* UCsO3Br in P21/m, no. 11, +2% axial strain in the [010] direction: DD-r2SCANH computed bandgap energy 4.9 eV
* Y5CsS8 in C2/m, no. 12: GGA-PBEsol formation enthalpy -2.1 eV/atom
* MgScB4 in P6/mmm, no. 191: r²SCAN interband part of Im ε(ω) at a photon energy of 3 eV 6.8, interband part of Im ε(ω) at a photon energy of 5 eV 6.8
* TaB(001) in Cmcm, no. 63, outermost layer TaB, subsurface TaB: r²SCAN half the trace of the surface stress tensor (tensile positive) 2.8 N/m
* AuAgW10 in C2/m, no. 12: EAM (force field) (remark: without LO-TO splitting) highest optical phonon frequency at Γ 230 1/cm
* film of YF3(010) [Pnma] on TiC(100) [Fm-3m]: r2SCAN+rVV10 (remark: this method missed its lab check) film's out-of-plane static permittivity 8.95
* In4Sb3Se in I-42m: r²SCAN superconducting gap parameter Δ 0.037 meV, London penetration length 82 nm, coherence length 2600 nm, phonon-enhanced Sommerfeld coefficient 7.0 mJ/(K² mol of formula units), N_↑(E_F) + N_↓(E_F) 0.26 per eV per atom, plasma frequency ω_p 2.9 eV
* Ca2Sn3O8 in C2/m: a hybrid's calculation of manganese's light (HSE06 ΔSCF on r2SCAN+U's structure, scaled to measurement) Mn²⁺ photoluminescence (PL) energy 2.035 eV
* RuCu3F8 in C2, no. 5: HSE maximum absolute local magnetic moment on Cu (atomic-sphere integration) 0.81 μ_B, maximum absolute local magnetic moment on Ru (atomic-sphere integration) 0.65 μ_B
* CoKSbF6 in P3, no. 143: r2SCAN+U d_NN(Co–F) 1.99 Å, d_NN(Sb–F) 2.07 Å, d_NN(K–F) 2.59 Å
* LiBC in P63/mmc, no. 194: r²SCAN conduction-band Fröhlich electron–phonon coupling constant 0.258, E_b (electron polaron) 21 meV, average longitudinal optical (LO) phonon energy 82 meV
* CdZn2Te3 in Cc, Te on Cd's site, in the growth that favours it most: r2SCAN+rVV10 with HSE06 band edges E_form (E_F at midgap) 1.79 eV
* SnIn2MgN4 in I-42m, no. 121: r²SCAN ion-clamped dielectric constant (r²SCAN) 7.05
* YNi3Si2 in C2/m: r²SCAN avg. Bader vol. (Y) 14.0 Å^3, avg. Bader vol. (Ni) 13.5 Å^3, avg. Bader vol. (Si) 14.5 Å^3
* CuK3F6 in P21/c, no. 14: r²SCAN energy above hull (E_hull) 0.0 meV per atom, E_coh 3.74 eV/atom, mass density 3.07 g/cm3
* Pb2GaTlKCs in Pmm2, no. 25, 1/1 superlattice: DFT-LDA DOS near E_F (about ±0.4 eV) 0.378 states/eV per atom
* Ni4PtCoW6 in Amm2, no. 38: SevenNet-0 (machine-learned potential) cell volume per atom 14 A^3/atom
* MoLiNaO4 in Cmcm, no. 63: r2SCAN shifted to the HSE06 gap long-wavelength refractive index 1.84, electronic part of the relative permittivity (ε_el) 3.38, n at 589 nm 1.87, optical anisotropy Δn in the long-wavelength limit 0.064, Δn(589 nm) 0.068, ν_d 33
* film of Bi4Se3(0001) [R-3m] on MgPdF6(0001) [R-3]: r2SCAN+rVV10 (remark: this method failed a lab check: work of separation) ideal work of separation 0.49 J m⁻²
* VFeIrPt in Pmmm, 193Ir Mössbauer spectrum: r²SCAN δ_IS (Ir, rel. to Ir metal) 0.62 mm/s
* ZnBeTe2 in I-42d, no. 122: GW (G₀W₀@r2SCAN) computed bandgap energy 3.0 eV
* Fe3LiCl8 in C2/m, no. 12: r2SCAN+U+rVV10 shifted to the HSE06 gap long-wavelength refractive index 1.98, electronic part of the relative permittivity (ε_el) 3.91, n at 589 nm 2.02, optical anisotropy Δn in the long-wavelength limit 0.123, Δn(589 nm) 0.221, direct optical absorption onset E_onset at 1 μm⁻¹ 1.77 eV
* SnAl4K2Te8 in P4, no. 75: HSE computed bandgap energy 2.2 eV
* Tl4KI5 in Immm, no. 71: r2SCAN+rVV10 d_NN(K–I) 3.48 Å, d_NN(Tl–I) 3.48 Å